Computed values

- Ce-Cu-In compound CeCuIn (space group P6̄2m): DFT-r2SCAN largest spin moment within a sphere 1.07 μB
- barium zirconium tungsten oxide (Ba₂ZrWO₆) (space group I4/mmm): r²SCAN+U largest spin moment within a sphere 0.88 μB
- Fr2EuInI6 (space group Fm-3m): r²SCAN+rVV10 largest spin moment within a sphere 6.75 μB
- Y₂MnO₂Se₂ (space group P4̄m2): DFT-r2SCAN largest spin moment within a sphere 4.19 μB
- bismuth palladium fluoride (Bi₂PdF₈) (space group C2/m): r²SCAN+rVV10 largest spin moment within a sphere 1.43 μB
- FeCo2Zn (space group P4/mmm): DFT-r2SCAN largest spin moment within a sphere 2.98 μB
- SrLaCuRuO6 (space group Pc): r²SCAN+U largest spin moment within a sphere 1.54 μB, best other order less best altermagnet -1.9 meV per magnetic atom
- cobalt hafnium germanide (Co₂HfGe) (space group Cmcm): DFT-r2SCAN largest spin moment within a sphere 1.35 μB, best other order less best altermagnet -75 meV per magnetic atom
- Mn-Ga compound Mn₄Ga₁₁ (space group P1̄): DFT-r2SCAN largest spin moment within a sphere 3.23 μB
- sodium cerium plutonium sulfide (Na₄Ce₃PuS₈) (space group R3̄m): DFT-r2SCAN largest spin moment within a sphere 4.74 μB
- LiFeGe₂O₆ (space group C2/c): r²SCAN+U largest spin moment within a sphere 3.94 μB [lab value: LiFeGe2O6 (P21/c): ordered moment 4.48 μB (for Fe, at 1.5 K, by neutron diffraction)]
- silver manganese scandium sulfide (Ag₃MnSc₃S₈) (space group R3̄m): DFT-r2SCAN largest spin moment within a sphere 3.16 μB
- Mg2RuPt9 (space group P4/mmm): DFT-r2SCAN largest spin moment within a sphere 2.00 μB
- GdYZn₂As₂O₂ (space group P4mm): DFT-r2SCAN largest spin moment within a sphere 6.85 μB
- lutetium iron silicide (Lu₂Fe₃Si₅) (space group P4/mnc): DFT-r2SCAN largest spin moment within a sphere 0.63 μB, mean spin splitting in the top 1 eV of filled states 0.020 eV, mean spin splitting in the bottom 1 eV of empty states 0.031 eV, largest spin polarisation of a current 8 %, best other order less best altermagnet 1.5 meV per magnetic atom
- cesium cobalt sulfide (Cs₂CoS₂) (space group Ibam): r²SCAN+rVV10 largest spin moment within a sphere 2.27 μB
- Ru2O2F3 (space group C2/c): DFT-r2SCAN largest spin moment within a sphere 0.16 μB, best other order less best altermagnet -0.6 meV per magnetic atom
- Sc4CoPdCu2 (space group R-3m): DFT-r2SCAN largest spin moment within a sphere 1.38 μB
- V-Ni-Pd compound V₂Ni₃Pd₂ (space group C2/m): DFT-r2SCAN largest spin moment within a sphere 0.76 μB
- Ti-V-Cu compound TiV₂Cu (space group P4mm): DFT-r2SCAN largest spin moment within a sphere 1.74 μB
- nickel neptunium chloride (NiNpCl₆) (space group P3̄1m): r²SCAN+U+rVV10 largest spin moment within a sphere 2.86 μB
- LiCuU2O2Se2 (space group P-4m2): DFT-r2SCAN largest spin moment within a sphere 2.28 μB
- Li5OsO5 (space group C2/m): DFT-r2SCAN largest spin moment within a sphere 1.22 μB
- yttrium iron platinum silicide (Y₂FePt₄Si₃) (space group P4̄m2): DFT-r2SCAN largest spin moment within a sphere 3.04 μB